Q: What does HSE06 give for Be₂SeS [P-4m2]?
A: The HSE06 BTE lattice thermal conductivity κL in the best-conducting direction at 300 K is 92.94 W/(m·K).

Q: What does HSE06 give for ZnFeSn2O6 [P1]?
A: The calculated bandgap energy is 1.15 eV.

Q: What does r2SCAN give for CrB-type YSi?
A: The cell length a is 4.286 Å, the unit cell dimension b is 10.56 Å, the unit-cell parameter c is 3.841 Å, the theoretical density is 4.470 g/cc and the average nearest-neighbor distance is 2.729 Å.
Experimentally, it has a = 4.251, b = 10.526, c = 3.826 Å (on the paper's own axes) and a density of 4.54 g/cm³ (BCr type).

Task: estimate the r2SCAN+U result for NiGeAsO₆ [P-31c].
Answer: principal component of the electric field gradient at the nickel site 1.10 ×10²¹ V/m², quadrupole asymmetry parameter for nickel 0.00, Ni NQCC (absolute value) 4.31 MHz, maximum nickel nuclear quadrupole resonance (NQR) frequency 2.16 MHz, principal component of the electric field gradient at the germanium site 2.93 ×10²¹ V/m² and quadrupole asymmetry parameter for germanium 0.00